Crystal; Symmetry; System; Functional; Remark; Result; experiment
Ge3Mg3O12Sc2; Ia-3d, #230; -; r2SCAN; -; volume 11.2 Å³/atom; -
Tl3VO4; Ama2; -; r2SCAN; -; calculated band gap 2.67 eV; -
cubic perovskite cesium zinc trifluoride; -; -; HSE06; -; calculated least direct gap 6.71 eV; -
AlCsSi; P4/nmm, #129; -; phonons alone in PBEsol, at 300 K; -; mean free path of electrons at 300 K 9.2 nm; -
NaHF2; R-3m; -; r2SCAN+rVV10; -; "change of the mean refractive index with pressure 4.70 10⁻³ per GPa; largest acousto-optic figure of merit for longitudinal sound 0.68 10⁻¹⁵ s³/kg; largest Brillouin figure n⁷p²/ρv 33.7 10⁻⁹ m² s/kg"; -
chalcopyrite copper iron sulfide; -; -; r2SCAN+rVV10; -; mean electron effective mass 1.60 m_e; -
AsSb3Te3; R3m, #160; -; r2SCAN+rVV10; -; formation energy -0.07 eV/atom; -
BaZn4As2; Cmmm; -; r2SCAN+rVV10; -; net magnetic moment 0.00 μB/atom; -
B2PdW2; Immm, #71; -; PBEsol; -; "lowest optical phonon at the zone centre (negative if imaginary) 123.5 cm⁻¹; electron-phonon coupling constant λ 0.372; electrons' mean free path at 300 K 6.192 nm"; -
F6FeLiNa2; Fm-3m, #225; -; HSE06; -; net magnetic moment 0.00 μB/atom; -
As4MgMn5; P-4m2, #115; -; r2SCAN; the magnetic order is undecided; net magnetic moment 0.50 μB/atom; -
MoW7; P-4m2, #115; -; TPSS; -; calculated band gap 0.00 eV; -
F12Hg6OSb2; P1, #1; -; r2SCAN with independent particles and HSE06's gap, at 589 nm; -; "birefringence at 589 nm, if that lies below the direct gap 0.307; refractive index at 589 nm, if that lies below the direct gap 1.94"; -
3R-molybdenum diselenide; -; 2D sheet, 3 layers; PET-OMat-S+D3(BJ) (machine-learned potential); -; cleavage energy 0.58 J/m2; -
MoRh2Tc; I4/mmm, #139; -; r2SCAN; -; volume 14.2 Å³/atom; -
W3Re; P42/mmc; -; r2SCAN; -; lowest optical phonon at the zone centre (negative if imaginary) 86.48 cm⁻¹; -
Li2AlZn; Pmma; 2 + 2 superlattice; PBE+D4; -; volume 14.6 Å³/atom; -
AuCo3N; Pm-3m, #221; double counting: fixed, kelvin: 600; PBEsol+DMFT at 600 K with a fixed double counting; -; magnetic ions' share of the states at the poorer edge of the gap by DMFT, taken as 0 if there is no gap or a wide band sets it 0.0 %; -
alpha-Al11La3; -; -; PBE; -; bulk modulus 70 GPa; -
CsCl-type nickel beryllide; -; wavelength: 555, thickness: 10; PBEsol; -; "least plasma energy over polarisations 6.57 eV; ratio of the second-greatest to the greatest of the three principal plasma energies 1; reflectance at 555 nm 59 %; plasmonic quality −ε1/ε2 at 555 nm 0.43; lightness L* 81; redness a* 0.00"; -
2H-silicon; -; +0.8% uniaxial strain along [11-20]; rSCAN; -; calculated band gap 0.49 eV; unstrained Si (4-layer polytype, P63/mmc): band gap 1.2 eV (optical transmission)
AlInP2; P-4m2, #115; on the lattice of GaAlP2; HSE06@PBE; -; calculated smallest direct gap 2.470 eV; Al0.5In0.5P (alloy, F-43m): smallest direct gap 2.61 eV (film, 6e+17 carriers per cm³, p-type cladding layer in laser structure, photoreflectance)
MoRu; R-3m, #166; -; rSCAN; -; volume 14.6 Å³/atom; -
F4Na2Ni; Cm, #8; -; r2SCAN+rVV10; -; "density 3.41 g/cm³; energy above competing phases 62 meV/atom; cohesive energy 4.18 eV/atom"; -